Simulation summary

Within HSE06, spinel CdAl2S4 (Fd-3m) is found to have a volume per atom of 19.5 A^3/atom. Experimentally, CdAl2S4 (I-4) has a volume of 22.82 Å³/atom (diffraction).
Within r2SCAN+rVV10, a film of PdSe(001) (P4_2/mbc) on CdGeAs2(100) (I-42d) is found to have a work of separation of 1.05 J m⁻², a shortest interfacial contact distance of 2.39 Å and a dipole-induced potential shift at the interface of 0.92 eV.
Within r2SCAN, CuPO2 (I-42d) is found to have a near-Fermi-level density of states (DOS, window half-width ≈ 0.2 eV) of 0.375 states/eV per atom.
Within HSE06, C24H20N2O12 (P-1) is found to have a calculated band gap of 3.65 eV.
Within r2SCAN, NaMgAs (P4/nmm) is found to have a highest polar longitudinal optical phonon frequency of 320 cm^-1.
Within PBEsol, HfSn3O8 (Pmmm) is found to have a lowest zone-center optical phonon frequency (negative if imaginary) of 68.19 cm^-1, a direction-averaged lattice contribution to the thermal conductivity at room temperature of 26.68 W/(m·K) and a direction-averaged lattice contribution to the thermal conductivity at room temperature with every element isotopically pure of 27.45 W/(m·K).
C17H12BrFN2O2 (P-1) was studied in HSE06, where its calculated band gap equals 2.83 eV.
Ti2N (P-3m1) (under +2.4% shear between [11-20] and [1-100]) was studied in PBEsol, where its lowest zone-center optical phonon frequency (negative if imaginary) equals 192.7 cm^-1.
Within HSE06 + SOC, holes in ZnSiP (C2/m) is found to have a 600 K Seebeck coefficient when doped to 1e+18 carriers per cubic centimeter of 225 μV K⁻¹, a 600 K Seebeck coefficient when doped to 1e+19 carriers per cubic centimeter of 280 μV K⁻¹ and a 600 K Seebeck coefficient when doped to 1e+20 carriers per cubic centimeter of 120 μV K⁻¹.
HfAlB4 (P6/mmm) was studied in r2SCAN, where its maximum ρλ over the transport axes equals 12.9 ×10⁻¹⁶ Ω m².
Within r2SCAN + SOC, MnSi2 (P4/mmm) is found to have a manganese orbital moment m_orb for S ∥ c of 0.005 Bohr magnetons.
Within r2SCAN+rVV10, C12H17ClN4O (P-1) is found to have a volume per atom of 8.8 A^3/atom.
Within r2SCAN, La2PdRhO6 (C2/m) is found to have a per-atom electron population of the occupied Rh(4d) states of 7.0, a Rh 4d-band center vs. VBM (occupied states) of -3.06 eV, a per-atom electron population of the occupied O(2p) states of 4.8 and an O 2p-band center vs. VBM (occupied states) of -3.23 eV.
Within r2SCAN, a dilute W solute in Ti2AlC MAX phase (remark: it replaces Ti; with a chemical potential of -0.66 eV for the replaced atom) is found to have a heat of solution ΔH_sol from the pure element of 0.15 eV.
Within r2SCAN, Zr3Ge2 (P4/mbm) is found to have a ΔEf of -0.89 eV/atom.
Hydrogen in an interstitial position (H_i) in Ba2TeSe2 (I4/mmm) (in the growth environment that most promotes this defect) was studied in r2SCAN+rVV10 with HSE06 band edges, where its formation energy at the VBM for charge state +1 equals 0.78 eV, its formation energy at the VBM for charge state 0 equals 1.89 eV and its formation energy at the VBM for charge state -1 equals 3.34 eV.